Computed values

When KClO3 (P21/m) is measured, the band gap is 8.0 eV (reflection and photoemission yield spectra). With HSE06, we obtain for KClO3 phase II (R3m) a calculated direct gap E_g^dir of 6.75 eV and a bandgap calculated with spin–orbit coupling (SOC) of 6.74 eV.
Calculations on Pt9NiMg2 (P4/mmm, No. 123) with r²SCAN yield a ρ of 17.3 g/cc.